## MgSrBaAsP [Cmc2_1]
r²SCAN+rVV10 shifted to the HSE06 gap results
n_a(589 nm): 3.15
index of refraction for b-polarized light (589 nm): 3.26
index of refraction along c at a wavelength of 589 nm: 3.30

## (11-20) Na2K3RbAs2 surface [P3m1], film 10.6 angstroms in thickness
DFT (PBEsol) results
surface electron affinity χ: 2.55 eV

## ZrP2O5F4 [P21/m]
HSE06 hybrid DFT results
calculated direct band gap: 6.38 eV

## Mn2PrBaO5 [P4/mmm]
r²SCAN+U results
remark: 4f moments left out
relative change in magnetic moment per unit volumetric strain, (dM/M)/(dV/V): 0.25
hydrostatic bulk modulus: 125 GPa

## Au10PdCu [C2/m]
r2SCAN meta-GGA results
remark: doubtful: it includes the strain energy of another functional's geometry
heat of formation: -0.03 eV atom⁻¹

## Pt2LaCaP2 [P-3m1]
r2SCAN meta-GGA results
first-neighbor distance r(Pt–P): 2.39 Å
first-neighbor distance r(Ca–Pt): 3.13 Å
first-neighbor distance r(La–P): 3.16 Å

## SnAu2La2 [P4/mbm]
r2SCAN meta-GGA results
remark: metallic, and in good metals electrons carry most of the heat
bulk-to-shear modulus ratio: 2.95
longitudinal elastic wave velocity (v_l): 3.31 km/s
transverse elastic wave velocity v_t: 1.60 km/s
Debye sound velocity v_D: 1.80 km/s
Debye temperature: 179 K
minimum phonon thermal conductivity: 0.41 W/(m K)

## Ga (gallium) [R-3m], (0001) in-plane biaxial strain of -0.75%
PET-MAD-S 1.6 (machine-learned potential) results
volume per atom: 21.2 Å³ per atom
observed: unstrained Ga (Cmcm): volume 18.63 Å³/atom (220 K, diffraction)

## ZnCu2GeSe2S2 [Fmm2]
r2SCAN meta-GGA results
Se-site V_zz: 29.9 ×10²¹ V/m²
EFG asymmetry (Se): 0.53
S-site V_zz: 12.1 ×10²¹ V/m²
EFG asymmetry (S): 0.20
magnitude of the S quadrupole coupling constant: 20.2 MHz
highest NQR transition frequency for S: 10.2 MHz

## CoRb3O3 [P6_3/m]
r²SCAN+U results
saturation magnetization: 0.29 T

## film of CoSb3(110) on cubic GaN(110)
r²SCAN+rVV10 with HSE06 band edges results
valence band offset (film relative to the substrate): 1.93 eV

## LaScIr [Pnma]
r2SCAN meta-GGA results
Ir 5d orbital occupancy per atom: 8.0
occupied Ir 5d band centre relative to E_F: -2.72 eV